DFT results

## ordered BaIn2.5Al1.5 (C222)
r2SCAN meta-GGA results
a-axis length: 6.840 Å
cell length b: 6.852 Å
cell length c: 11.76 Å

## Ir5W (Cmmm)
DFT (PBEsol) results
a-axis length: 3.856 Å
cell length b: 11.50 Å
cell length c: 3.870 Å
crystallographic density D_x: 22.15 g/cm^3
mean nearest-neighbor separation: 2.685 Å
mean Ir–neighbor distance (12 nearest neighbors): 2.729 Å

## MoTi4 (I4/m)
r2SCAN meta-GGA results
a-axis length: 7.246 Å
cell length c: 3.202 Å
crystallographic density D_x: 5.678 g/cm^3
mean nearest-neighbor separation: 2.661 Å

## NiAs-type BaO (P63/mmc), uniaxial [1-100] strain of +1.2%
r2SCAN meta-GGA results
a-axis length: 3.815 Å
cell length c: 6.609 Å
crystallographic density D_x: 6.170 g/cm^3
mean nearest-neighbor separation: 2.736 Å
distance from barium to the closest atom in its first coordination shell: 2.736 Å
longest Ba bond length in the first coordination shell: 2.763 Å
experiment: unstrained BaO (cubic, Fm-3m): density = 5.992 g/cm³ (single crystal, 298 K)

## ZnCu2SiSSe3 (Cm), zinc-site gallium (GaZn), 1 out of 4
r2SCAN meta-GGA results
a-axis length: 7.775 Å
cell length b: 7.805 Å
cell length c: 6.636 Å
mean distance between the dopant and its 4 nearest neighbours: 2.543 Å
relative change in mean atomic volume: 1.273 %

## ZnCd2S2Se (P3m1), 4.5 GPa
DFT (PBEsol) results
a-axis length: 3.952 Å
cell length c: 9.914 Å
crystallographic density D_x: 5.366 g/cm^3
mean nearest-neighbor separation: 2.408 Å
distance from zinc to the closest atom in its first coordination shell: 2.361 Å
longest Zn bond length in the first coordination shell: 2.386 Å

## rhombohedral Bi2Se3
r2SCAN+D3(BJ) results
a-axis length: 4.143 Å
cell length c: 29.41 Å
experiment: a = 4.14 Å

## Ga4InAlCu2La2 (Pmm2), under biaxial strain of -0.75% in the (100) plane
r2SCAN meta-GGA results
a-axis length: 4.317 Å
cell length b: 4.283 Å
cell length c: 10.64 Å
crystallographic density D_x: 6.967 g/cm^3
mean nearest-neighbor separation: 2.596 Å
distance from gallium to the closest atom in its first coordination shell: 2.384 Å

## PtNO2F6 (Cmmm), uniaxial [010] strain of -0.8%
r2SCAN+D3(BJ) results
a-axis length: 6.550 Å
cell length b: 6.822 Å
cell length c: 5.560 Å
crystallographic density D_x: 4.746 g/cm^3
mean nearest-neighbor separation: 1.672 Å
distance from fluorine to the closest atom in its first coordination shell: 1.893 Å

## rock-salt RbCl (Fm-3m)
B3LYP results
a-axis length: 6.737 Å
experiment: a = 6.57 Å (NaCl structure)

## PdSb2 (Pnnm), uniaxial [010] strain of +1.2%
r2SCAN meta-GGA results
a-axis length: 5.313 Å
cell length b: 6.660 Å
cell length c: 4.079 Å
crystallographic density D_x: 8.053 g/cm^3
mean nearest-neighbor separation: 2.677 Å
distance from antimony to the closest atom in its first coordination shell: 2.677 Å
experiment: unstrained PdSb2 (pyrite, Pa-3): density = 8.625 g/cm³ (298 K)

## WBi2O6 (Aea2), under biaxial strain of -1.5% in the (001) plane
HSE06 hybrid DFT results
a-axis length: 5.408 Å
cell length b: 16.43 Å
cell length c: 5.570 Å
crystallographic density D_x: 9.362 g/cm^3
mean nearest-neighbor separation: 1.963 Å
distance from oxygen to the closest atom in its first coordination shell: 1.783 Å
experiment: WBi2O6 (Aea2): a = 5.461 Å (nanostructure, powder XRD, on the paper's own axes); unstrained WBi2O6 (Pca21): density = 9.5 g/cm³

## zinc-blende HgSe (F-43m)
optB88-vdW results
a-axis length: 6.247 Å
experiment: a = 6.082 Å (zincblende)

## VTaHf5C3 (P3m1), 1.5 GPa
r2SCAN meta-GGA results
a-axis length: 3.199 Å
cell length c: 17.93 Å
crystallographic density D_x: 12.12 g/cm^3
mean nearest-neighbor separation: 2.330 Å
distance from carbon to the closest atom in its first coordination shell: 2.160 Å
longest C bond length in the first coordination shell: 2.318 Å

## C6H3F3 (C2/c)
r2SCAN+D3(BJ) results
a-axis length: 7.861 Å
cell length b: 10.86 Å
cell length c: 6.866 Å
crystallographic density D_x: 1.756 g/cm^3
mean nearest-neighbor separation: 1.216 Å
angle between the a and c axes of the conventional cell: 121.5 deg
experiment: a = 7.424, b = 11.59, c = 7.047 Å (single crystal, 233 K, single-crystal X-ray diffraction, on the paper's own axes)

## Ta2Sr2O7 (Cmc21), uniaxial [010] strain of -1.5%
r2SCAN meta-GGA results
a-axis length: 3.975 Å
cell length b: 26.95 Å
cell length c: 5.720 Å
crystallographic density D_x: 7.038 g/cm^3
mean nearest-neighbor separation: 2.035 Å
distance from oxygen to the closest atom in its first coordination shell: 1.850 Å
experiment: Ta2Sr2O7 (Cmc21): a = 3.94, b = 27.15, c = 5.692 Å (diffraction, on the paper's own axes)

## PdNi3 (I4/mmm), spin polarization neglected
DFT (PBEsol) results
a-axis length: 3.581 Å
cell length c: 14.30 Å
crystallographic density D_x: 10.23 g/cm^3
mean nearest-neighbor separation: 2.527 Å

## TaLiO3 (P-1), oxygen-site sulfur (SO) (site 2 of 3), 1 out of 18
HSE06 hybrid DFT results
a-axis length: 5.092 Å
cell length b: 5.194 Å
cell length c: 5.443 Å
mean distance between the dopant and its 3 nearest neighbours: 2.408 Å
relative change in mean atomic volume: 3.284 %

## Sr2Si5N8 (Pmn21)
vdW-DF3-opt2 results
a-axis length: 5.720 Å
cell length b: 6.835 Å
cell length c: 9.361 Å

## AlNb2TiC3 (R3m)
r2SCAN meta-GGA results
a-axis length: 3.132 Å
cell length c: 29.41 Å
crystallographic density D_x: 5.916 g/cm^3
mean nearest-neighbor separation: 2.122 Å

## monoclinic CrSrO4
DFT (PBEsol) results
a-axis length: 6.679 Å
cell length b: 7.363 Å
cell length c: 8.537 Å
∠(a, c): 126.32 deg
experiment: a = 7.065, b = 7.376, c = 6.741 Å (monazite-type, P21/n setting, powder XRD, on the paper's own axes)

## cubic spinel Ge3N4
optB88-vdW results
a-axis length: 8.308 Å
experiment: a = 8.213 Å (powder, X-ray diffraction)

## A15 V3Ge
B3LYP results
a-axis length: 4.791 Å
experiment: a = 4.76 Å (diffraction)

## CsCl-type TlCl
r2SCAN meta-GGA results
a-axis length: 3.839 Å
experiment: a = 3.842 Å

## Be2PN3 (Cmc21), 2.5 GPa
r2SCAN meta-GGA results
a-axis length: 8.397 Å
cell length b: 4.855 Å
cell length c: 4.549 Å
crystallographic density D_x: 3.260 g/cm^3
mean nearest-neighbor separation: 1.655 Å
distance from phosphorus to the closest atom in its first coordination shell: 1.604 Å
experiment: Be2PN3 (Cmc21): a = 8.461, b = 4.878, c = 4.569 Å (powder X-ray diffraction, on the paper's own axes)

## Pd3Sc2Mg (P4/mmm), 10 GPa
r2SCAN meta-GGA results
a-axis length: 3.204 Å
cell length c: 9.328 Å
crystallographic density D_x: 7.515 g/cm^3
mean nearest-neighbor separation: 2.738 Å
distance from palladium to the closest atom in its first coordination shell: 2.715 Å
longest Pd bond length in the first coordination shell: 3.204 Å

## Fe2ScYCGe2 (Cm)
r2SCAN meta-GGA results
a-axis length: 10.47 Å
cell length b: 3.888 Å
cell length c: 6.649 Å
crystallographic density D_x: 6.301 g/cm^3
mean nearest-neighbor separation: 2.133 Å
angle between the a and c axes of the conventional cell: 128.3 deg

## Rh3MgB (Amm2)
r2SCAN meta-GGA results
a-axis length: 2.889 Å
cell length b: 5.602 Å
cell length c: 8.165 Å
crystallographic density D_x: 8.642 g/cm^3
mean nearest-neighbor separation: 2.091 Å

## ordered W0.25Mo0.75S2 (P-6m2)
r2SCAN+D3(BJ) results
a-axis length: 3.168 Å
cell length c: 24.73 Å
crystallographic density D_x: 5.625 g/cm^3
mean nearest-neighbor separation: 2.401 Å
distance from sulfur to the closest atom in its first coordination shell: 2.400 Å
longest S bond length in the first coordination shell: 2.404 Å

## ZnSe (I4/m)
DFT (PBEsol) results
a-axis length: 10.34 Å
cell length c: 3.987 Å
crystallographic density D_x: 4.498 g/cm^3
mean nearest-neighbor separation: 2.399 Å
mean Se–neighbor distance (4 nearest neighbors): 2.455 Å
experiment: ZnSe (cubic, F-43m): density = 5.3 g/cm³

## Cd5HgS5Te (P3m1)
r2SCAN meta-GGA results
a-axis length: 4.248 Å
cell length c: 20.80 Å
crystallographic density D_x: 5.369 g/cm^3
mean nearest-neighbor separation: 2.575 Å
distance from sulfur to the closest atom in its first coordination shell: 2.533 Å
longest S bond length in the first coordination shell: 2.586 Å

## CsCl-type AlNi
r2SCAN meta-GGA results
a-axis length: 2.863 Å
experiment: a = 2.881 Å (diffraction)